First-principles data

Sr4Ag2Au5 (P2/m); DFT-r2SCAN; Re ε_r at 633 nm wavelength: -3.7; imaginary permittivity ε″ at 633 nm: 13
ScNbNi2Sn2 (Pmn21); DFT-r2SCAN; E_above_hull: 0.0 meV atom⁻¹; cohesive energy: 4.96 eV per atom; mass density: 7.47 g/cm3; formation energy with SOC: -0.580 eV per atom
perovskite Mn2CrSbO6; r²SCAN+U and HSE06; electronic part of the relative permittivity (ε_el): 4.46; ε_0 − ε_∞: 19.8; optical index n: 2.11; optical birefringence: 0.006; normal-incidence reflectance below the band gap: 0.128; electronic polarisability: 13.6 Å³ per formula unit
Ga2SeTe2 (#44), under biaxial strain of +3% in the (001) plane; DFT (LDA) (remark: doubtful: the k-points may have missed a band edge, or a crossing of bands); computed E_gap: 0.76 eV [lab value: unstrained Ga2SeTe2 (defect zincblende with ordered vacancy planes, F-43m): band gap = 1.22 eV (optical transmission and reflectance)]
Cd7InP16 (P1); r²SCANh; computed band gap with SOC: 1.06 eV; mass density: 4.13 g/cm3; signed distance to the hull of all other phases (positive above): 46 meV atom⁻¹
TaAu8 (#139); DFT-r2SCAN; Re ε_r at 633 nm wavelength: -10; imaginary permittivity ε″ at 633 nm: 14
BaPt2P3 (#14); r²SCAN with spin–orbit coupling (remark: The undoped crystal's own electrons and holes change the coefficient by 10 μV/K or more up to 10¹⁸ per cm³ at 300 K, up to 10²⁰ at 600 K and up to 10²⁰ at 900 K, and the second set's often at heavier doping and lower temperature too. Those values hang on the gap, and on giving electrons and holes the same relaxation time. r2SCAN usually makes a gap too narrow. HSE06 gives these bands a gap of 0.46 eV); undoped electrical conductivity normalised by relaxation time τ (third principal axis, 300 K): 0.034 ×10¹⁸ per Ω m s; undoped electrical conductivity normalised by relaxation time τ (third principal axis, 600 K): 0.52 ×10¹⁸ per Ω m s; undoped electrical conductivity normalised by relaxation time τ (third principal axis, 900 K): 1.7 ×10¹⁸ per Ω m s
Sc3SnO (C2/m), Bi substituting for Sn, 1 in 6; SG4; near-Fermi-level density of states (DOS, window half-width ≈ 0.4 eV): 0.849 states/eV per atom
C12H17PS3 (#4); r²SCAN+rVV10; average QTAIM atomic volume of C: 10.7 Å³; average QTAIM atomic volume of H: 6.3 Å³; average QTAIM atomic volume of P: 6.9 Å³; average QTAIM atomic volume of S: 28.8 Å³
LaPt2B (#180); DFT-r2SCAN; average QTAIM atomic volume of La: 19.3 Å³; average QTAIM atomic volume of Pt: 22.1 Å³; average QTAIM atomic volume of B: 7.5 Å³
Zr3Ti2VCu2 (#5); PET-OMat-S (machine-learned potential); min. optical phonon freq. at Γ (imag. as negative): 82.01 cm^-1
beta-barium orthotitanate, F_O defect, Wyckoff 4e, x = 0.28, y = 0.01, z = 0.57; DFT-HSE06 (remark: further charges may be stable); donor level (+/0) above E_v: 4.50 eV; donor level (+/0) below E_c: 1.27 eV; acceptor level (0/-) above E_v: 5.24 eV; acceptor level (0/-) below E_c: 0.52 eV